Calculated properties

## K4BiTa3O12 (Im-3m)
r2SCAN meta-GGA results
electron effective mass: 0.30 electron masses

## monoclinic Ga₂AuAgO₄ (No. 5)
MGGAC results
electron effective mass: 0.49 electron masses

## orthorhombic Sn₂SrSe₄ (No. 23)
r²SCAN+rVV10 results
electron effective mass: 0.35 electron masses

## rhombohedral Rb₂SrC₂O₆ (No. 166)
r2SCAN meta-GGA results
electron effective mass: 0.66 electron masses

## Mg2Si (Fm-3m)
r2SCAN meta-GGA results
electron effective mass: 0.29 electron masses
measured: electron mass 0.46 m_e (quoted from Madelung's handbook)

## monoclinic NaRbTeBr₄Cl₂ (No. 5)
r2SCAN meta-GGA results
electron effective mass: 1.52 electron masses

## Sr2MnS2F2 (P-4m2)
r2SCAN meta-GGA results
electron effective mass: 1.20 electron masses

## triclinic GaC₄N₂H₄I₃ (No. 2)
r²SCAN+rVV10 results
electron effective mass: 8.60 electron masses

## orthorhombic Bi₃B₅O₁₂ (No. 62)
r²SCAN+rVV10 results
electron effective mass: 1.20 electron masses

## Mg2GeS4 (P-3m1)
r2SCAN meta-GGA results
electron effective mass: 0.30 electron masses

## triclinic MnAgS₂ (No. 2)
r2SCAN meta-GGA results
electron effective mass: 0.45 electron masses

## orthorhombic HgMg₃Te₂Se₂ (No. 35)
r2SCAN meta-GGA results
electron effective mass: 0.16 electron masses

## tetragonal In₂CaTe₄ (No. 97)
r²SCAN+rVV10 results
electron effective mass: 0.24 electron masses

## monoclinic ScBiRb₂Te₄ (No. 10)
r²SCAN+rVV10 results
electron effective mass: 0.86 electron masses

## monoclinic C₆H₂BrF₃ (No. 7)
r²SCAN+rVV10 results
electron effective mass: 6.60 electron masses

## monoclinic C₁₂H₁₉NO₄ (No. 4)
r²SCAN+rVV10 results
electron effective mass: 6.40 electron masses